Simulation summary

At the DFT-r2SCAN level, Mg5In2Sn2 (C2/m) shows an imaginary part of the interband dielectric function at 0.5 eV of 91, an imaginary part of the interband dielectric function at 0.75 eV of 57, an imaginary part of the interband dielectric function at 1 eV of 53, an imaginary part of the interband dielectric function at 1.25 eV of 45, an imaginary part of the interband dielectric function at 1.5 eV of 37 and an imaginary part of the interband dielectric function at 2 eV of 29.

At the DFT-r2SCAN level, ZnInAsSe (Pmn21) shows a calculated electronic band gap of 0.64 eV.

At the DFT-r2SCAN level, SrAu6Ge (R-3m) shows a CIELAB lightness L* of 83, a CIE a* of 1, a CIELAB b* of 2 and a chroma C* of 3.

At the B3LYP level, BaEr2ZnO5 (Pnma) shows an optical dielectric constant of 3.94.

According to DFT-r2SCAN, Tb3WO6(BO3) (P6_3) has a me* of 2.70 m0.

At the DFT-PBEsol level, CsRb2P (Fm-3m) (in the CsRb2As lattice) (remark: without LO-TO splitting) shows an ω_max(Γ) of 94 cm^-1.

At the DFT-r2SCAN level, Mg4SnSiO8 (P3m1) (+1% [1-100] uniaxial strain) shows a volume per atom of 11.2 Å^3/atom.

According to DFT-HSE06, Tl2InPaSe4 (P2/m) has a largest sphere-integrated Pa moment magnitude of 0.96 μ_B.

According to DFT-r2SCAN, La2Pt2Al (C2/c) has an energy width ΔE of the hyperbolic window of 0.00 eV and an average interband ε₂ between 800 and 2500 nm of 46.

At the DFT-r2SCAN level, Ti4GeSi7 (I212121) shows a modulus of rigidity (G) of 118 GPa, an elastic modulus (E) of 279 GPa, a transverse contraction ratio of 0.18, a ρ of 4.49 g/cm^3, a B of 143 GPa and a universal anisotropy index A^U of 0.38.

At the DFT-HSE06 level, CaC2-type LuC2 shows a volume per atom of 12.9 Å^3/atom.

At the LDA+U level, GdFe2Si2 (I4/mmm) shows a density of states within about 0.2 eV of the Fermi energy of 0.855 states/eV per atom, a spin polarization ratio near the Fermi energy of 3.29 % and a maximum local spin moment of 6.920 μ_B.

At the DFT-r2SCAN level, Sr3Cu3Zn8 (Immm) shows an average Bader charge of Sr of 1.35 e, an average Bader charge of Cu of -0.47 e and an average Bader charge of Zn of -0.33 e.

At the optB88-vdW level, perovskite KZnF3 (Pm-3m) shows a C33 of 134 GPa, a C44 of 33.9 GPa and a C66 of 33.9 GPa. As measured, it has a C44 of 38.1 GPa.

According to r²SCAN shifted to the HSE06 gap, K5TcO4F2 (Amm2) has a refractive index n (λ → ∞) of 1.62, an optical dielectric constant of 2.64, an index of refraction at 589 nm of 1.66, a long-wavelength birefringence of 0.028, a 589 nm birefringence of 0.040 and a photon energy hν at the 1 per micron onset of direct absorption of 2.85 eV.

At the r²SCAN+rVV10 level, BiAlS3 (P2_1/c) shows a me* of 1.20 m0.

At the r²SCANh level, NaNbO3 (R-3) shows a total magnetic moment per atom of 0.00 Bohr magnetons per atom.

According to DFT-r2SCAN, Co2B (I4/mcm) has a total magnetic moment per atom of 0.89 Bohr magnetons per atom. Experiment gives Co2B (I4/mcm) a saturation moment per atom of 0.507 μB (Al2Cu type, bulk magnetic measurements).

According to DFT-r2SCAN, SrCu9Ga4 (I4/mcm) has an energy width ΔE of the hyperbolic window of 0.00 eV and an average interband ε₂ between 800 and 2500 nm of 48.

According to r²SCAN+rVV10, CsRbK2OCl2 (I4mm) has an average Bader charge of Cs of 0.80 e, an average Bader charge of Rb of 0.83 e, an average Bader charge of K of 0.80 e, an average Bader charge of O of -1.49 e and an average Bader charge of Cl of -0.87 e.

According to evGW0, Ag2CdSiTeS3 (Cm) has a calculated electronic band gap of 1.80 eV.

According to r²SCAN+rVV10, non-crystalline Sn–Si–O (26 at.% Sn, 7.3 at.% Si and 66.7 at.% O) (remark: a learned potential made the glass) has a mass density of 5.62 g/cm^3.

At the DFT-r2SCAN level, Co2IrPt (R-3m) shows a ρλ figure of merit along the worst transport axis of 11.1 ×10⁻¹⁶ Ω m² and a spin polarization of the current of 24 %.

At the HSEsol level, gamma-SeO2 (Pmc2_1) shows a calculated electronic band gap of 4.99 eV.